Simulation summary

YRhPtSi2 [P4/nmm, No. 129] by r2SCAN -> compression modulus 171 GPa
CdZn3S4 [P-43m, No. 215], S-on-Cd antisite (S_{Cd}) by HSE06 (remark: further charges may be stable) -> (3+/2+) triple donor level above the valence band 0.06 eV, (3+/2+) triple donor level below the conduction band 2.88 eV, (2+/+) double donor level above the valence band 0.14 eV, (2+/+) double donor level below the conduction band 2.80 eV, (+/0) donor level above the valence band 0.87 eV, donor ionization energy (+/0) 2.07 eV
Ca2FeNbO6 [P2_1/c, No. 14] by r2SCAN+U -> enthalpy of formation -2.9 eV per atom
Y10Si3Sb3 [P-62m] by r2SCAN -> compression modulus 73 GPa
RbGaCr2O8 [C2/m], F on O's site, site 4i at 0.32 0 0.88 by r2SCAN with HSE06 band edges (remark: further charges may be stable) -> number of unpaired electrons in the +1 charge state 0.00, number of unpaired electrons in the 0 charge state 1
Cr3SiB4 [Pmmm] by r2SCAN -> total magnetic moment per atom 0.0 μB per atom
zinc-blende GaAs, Ti interstitial migration, q=+1, unpaired electrons: 3 by RPA+ on r2SCAN's orbitals -> migration energy E_m for 3D transport 1.55 eV
BaSn2Sb2 [R-3m, No. 166] by r2SCAN+rVV10 -> EFG tensor eigenvalue V_zz for Ba -1.41 ×10²¹ V/m², EFG asymmetry parameter η at the Ba site 0.00, magnitude of the Ba quadrupole coupling constant 8.07 MHz, position of the highest-frequency peak in the barium NQR spectrum 4.04 MHz, EFG tensor eigenvalue V_zz for Sn -3.52 ×10²¹ V/m², EFG asymmetry parameter η at the Sn site 0.00
NiO2 [P6_3mc, No. 186] by r2SCAN+U+rVV10 -> one-dimensional rms displacement of Ni atoms at 0 K 0.034 Å, one-dimensional rms displacement of O atoms at 0 K 0.050 Å
Ba4HfSn2RuO12 [R-3m] by HSE06 -> maximum atom-resolved spin moment 1.558 μ_B
MgGeN2 [Cm, No. 8], 300 K by r2SCAN -> a-axis lattice thermal conductivity of a single 100 nm grain 22 W/m-K, intragranular κ_lat along the b axis (grain size 100 nm) 39 W/m-K, lattice thermal conductivity along the c axis within a single 100 nm grain 18 W/m-K
Ga2BN3 [Imm2, No. 44] by evGW@r2SCAN -> calculated band gap 4.4 eV
MnPtNi6 [P4/mmm, No. 123], (1,1) superlattice by PET-OMat-S (machine-learned potential) -> G_H 85.03 GPa, VRH Young's modulus 220.9 GPa, VRH Poisson's ratio 0.299, speed of sound (longitudinal, polycrystalline) 5.269 km/s, transverse acoustic velocity v_T in polycrystalline form 2.821 km/s, elastic Debye temperature θ_D 413.2 K
Te2O5 [P2_1, No. 4] by HSE06 -> calculated smallest direct gap 3.54 eV, calculated E_g (with SOC) 3.28 eV
FeTi2O5 [Cmcm] by HSE06 -> calculated smallest direct gap 2.07 eV, density ρ 4.19 g cm⁻³, energy above the convex hull of competing phases -11 meV atom⁻¹
RbSnIO6 [P6_322, No. 182] by r2SCAN -> shear modulus 24.7 GPa, Young's modulus of elasticity 64.2 GPa, Poisson ratio 0.30, density ρ 4.60 g cm⁻³, hydrostatic bulk modulus 39.9 GPa, A^U 2.5
RbAg2AuS2 [C2/c, No. 15] by PBEsol -> m_e* 0.42 mₑ
sinoite (Si2N2O), C–vacancy complex (C_{N}–V_{N}) by r2SCAN (remark: C_N–v_N can rearrange into a lower defect; v_N(+3) can rearrange into a lower defect; v_N can rearrange into a lower defect) -> binding energy (C_{N} (q = 0) + V_{N} (q = +3) -> (C_{N}–V_{N}) (q = +3), positive means attraction) 0.29 eV
O'3-NaNiO2 [C2/m] by AM05, Reuss's bound, as under hydrostatic pressure -> compression modulus 107 GPa; vs lab value: bulk modulus 119.6 GPa (monoclinic Jahn-Teller distorted layered, 290 K, high-pressure neutron powder diffraction)
PtGe2(110)/TiPtGe(110) by r2SCAN+rVV10 (remark: this method failed a lab check: work of separation) -> separation work 2.32 J/m^2
CaCu2As2 [I4/mmm] by r2SCAN -> mean atomic volume 18 Å³/atom
HfAgGa2 [P4/mmm] by r2SCAN -> mean atoms-in-molecules (AIM) basin volume for Hf 14.7 Å³, mean atoms-in-molecules (AIM) basin volume for Ag 19.0 Å³, mean atoms-in-molecules (AIM) basin volume for Ga 17.4 Å³
LiAcPH [P4/nmm] by r2SCAN -> effective mass of holes in the a–b plane 2.4 mₑ, c-axis hole mass m_h,c 0.44 mₑ
ZnLi3 [Pm-3m, No. 221], fixed ZnAg3 cell by HSE06 -> lowest optical phonon frequency at Γ (imaginary shown as negative) 178.2 1/cm